Calculated properties

Mn2Ga3 [I4/mmm], double counting: fixed, bands: pbesol, kelvin: 600 by PBEsol+DMFT at 600 K with a fixed double counting -> magnetic ions' share of the states at the poorer edge of the gap by DMFT, taken as 0 if there is no gap or a wide band sets it 0.00 %, mean lasting moment of the Mn atoms by DMFT 2.92 μB
rock-salt lanthanum monoxide by r2SCAN meta-GGA (remark: metallic, and in good metals electrons carry most of the heat) -> electronic thermal conductivity by Wiedemann Franz at 300 K (PBEsol) 48 W/(m K), bulk over shear modulus 2.05, longitudinal sound speed 5.43 km/s, transverse sound speed 2.96 km/s, mean sound speed 3.30 km/s, Debye temperature 381 K, minimum lattice thermal conductivity 0.95 W/(m K); vs experimental value: Debye temperature = 305 K (polycrystal, calorimetric, normal-state heat capacity)
HfTa2N [P4/nmm] by r2SCAN meta-GGA -> strain at the best match to diamond(001) that keeps its symmetry 8.2 %, smallest cell that fits diamond(001) within 2% 108 Å², strain at the best simple match to diamond(001) that keeps its symmetry 8.2 %, strain at the best simple match to diamond(001) 8.2 %
Sr3WO6 [P21/c] by r2SCAN meta-GGA -> bulk modulus 117 GPa
monoclinic C5 Hf5 Nb1 [C2/m, no. 12] by r2SCAN meta-GGA -> unscreened plasma energy of free electrons 3.70 eV, least unscreened plasma energy over polarisations 3.50 eV, lowest plasmon 21.59 eV, sunlight absorbed by an opaque piece 50 %, daylight through a 10 nm film 29 %, width of hyperbolic range 0.00 eV
Ba3Ca2Si2N6 [C2/c] by r2SCAN meta-GGA -> elastic constant (C11) 164 GPa, elastic constant (C12) 70.6 GPa, elastic constant (C13) 45.0 GPa, elastic constant (C22) 108 GPa, elastic constant (C23) 57.9 GPa, elastic constant (C33) 138 GPa
bulk 2H-tungsten disulfide, interstitial H (H_i) diffusion, charge state +1 by RPA+ on HSE06's orbitals (remark: The program warned of gap_may_close; this method missed its lab check) -> migration barrier (within the (0 0 1) plane) 0.36 eV
rhombohedral Ti2 W5 [R-3m, no. 166] by r2SCAN meta-GGA -> interband ε2 (0.5 eV) 90, interband ε2 (0.75 eV) 49, interband ε2 (1 eV) 38, interband ε2 (1.25 eV) 34, interband ε2 (1.5 eV) 27, interband ε2 (2 eV) 25
cubic Ir1 Li1 Sn1 Zr1 [F-43m, no. 216] by r2SCAN shifted to the HSE06 gap -> refractive index at long wavelengths 3.81, electronic permittivity 14.5, refractive index at 589 nm 4.48, onset of direct absorption at 1 per μm 2.63 eV, calculated onset above band gap 0.45 eV, onset of direct absorption at 10 per μm 2.71 eV
Mg2(BO3)F [Pnma] by r2SCAN meta-GGA -> band gap's slope at 300 K (by vibrations at a fixed lattice) -0.94 meV/K, band gap's zero point shift (by vibrations at a fixed lattice) -1049 meV, band gap's shift at 300 K (by vibrations at a fixed lattice) -1193 meV
SrZrSi2O7 [P21/c], holes by HSE06 with spin–orbit coupling (remark: The holes are so heavy that they may hop rather than move in bands, which the calculation assumes) -> Seebeck coefficient at 600 K (doping 1e+18 per cm³) 745 μV/K, Seebeck coefficient at 600 K (doping 1e+19 per cm³) 546 μV/K, Seebeck coefficient at 600 K (doping 1e+20 per cm³) 348 μV/K, Seebeck coefficient at 600 K (doping 1e+21 per cm³) 154 μV/K
amorphous Nb0.2857O0.7143, substitutional Ta on the Nb site, ⟨…⟩ over sites by HSE06 hybrid DFT (remark: this method missed its lab check; a learned potential made the glass) -> vertical level above valence band (charge +1 to 0) 2.73 eV, vertical level below conduction band (charge +1 to 0) 1.59 eV
orthorhombic Cu2 La4 Pd1 Pt1 [Pmm2, no. 25] by r2SCAN meta-GGA -> volume 25 Å³ per atom
TlAgFeBr4 [I-4] by r2SCAN+U+rVV10 -> field gradient Vzz (Br) 12.5 ×10²¹ V/m², field gradient's asymmetry (Br) 0.80, quadrupole coupling size (Br) 93.1 MHz, highest NQR line (Br) 51.2 MHz
monoclinic Mg7 O24 Si8 [C2/m, no. 12] by r2SCAN meta-GGA -> mean phonon frequency (Mg) 328 cm-1, mean phonon frequency (Si) 601 cm-1, mean phonon frequency (O) 520 cm-1
tetragonal Cr1 N1 Pt1 V2 [P4/mmm, no. 123] by r2SCAN meta-GGA -> interband ε2 (3 eV) 18, interband ε2 (5 eV) 9.7